DFT results

When tetragonal Al₂SiS (space group I4̄2d) is calculated with PBE0, the theoretical min. direct gap is 2.818 eV.
When AgGaGeSe4 (space group I-4) (+2.4% uniaxial strain along [100]) is calculated with evGW0@r2SCAN, the theoretical min. direct gap is 2.418 eV. Measurements on unstrained Ag0.5Ga0.5Ge0.5Se2 (alloy, I-42d) find a band gap of 1.86 eV.
When monoclinic ScSb₃Se₄Te₂ (space group Cm) is calculated with HSE06+D3, the theoretical min. direct gap is 1.166 eV.
When tetragonal CsNaOsO₄ (space group I4̄) is calculated with PBEsol, the theoretical min. direct gap is 1.294 eV.
We ran LDA on InGaS3 (space group Cmc21) (-3% uniaxial strain along [100]) and found that its theoretical min. direct gap is 1.708 eV. Measurements on unstrained InGaS3 (P61) find a band gap of 2.73 eV (imaging spectroscopic ellipsometry).
We ran HISS on monoclinic CdGe₂I₆ (space group C2/m) and found that its theoretical min. direct gap is 3.222 eV.
We ran TASK on tetragonal InNbO₃ (space group P4mm) (remark: doubtful: the result may owe much to the strain of another method's geometry) and found that its theoretical min. direct gap is 3.176 eV.
We ran OFR2 on rhombohedral B₇N₂P₄As (space group R3m) and found that its theoretical min. direct gap is 0.480 eV.
When cubic SiN₂ (space group Pa3̄) (+2.4% strain along [001], no Poisson relaxation) is calculated with mBEEF, the theoretical min. direct gap is 6.279 eV.
When the (001) surface of Ba2Se3 (space group P-1) (19.5 Å film) is calculated with LDA, the theoretical min. direct gap is 1.570 eV.
We ran TASK on trigonal Cd₃S₂Se (space group P31m) and found that its theoretical min. direct gap is 2.419 eV.
When B2AsSb (space group P-4m2) (-2.25% uniaxial strain along [001], other dimensions held) is calculated with GLLB-SC, the theoretical min. direct gap is 1.036 eV.
We ran PBEsol on rhombohedral silver aluminum sulfide (AgAlS₂) (space group R3m) and found that its theoretical min. direct gap is 1.726 eV. In experiments on AgAlS2 (chalcopyrite, I-42d), the band gap is 3.13 eV.
When BaHfN2O8 (space group P-3) is calculated with DD-r2SCANH, the theoretical min. direct gap is 7.503 eV.
When orthorhombic Li₈ZrSnO₈ (space group Amm2) is calculated with DD-RSH-CAM, the theoretical min. direct gap is 6.963 eV.
We ran r2SCAN on trigonal SnPt₂SSe₅ (space group P3m1) and found that its theoretical min. direct gap is 0.977 eV.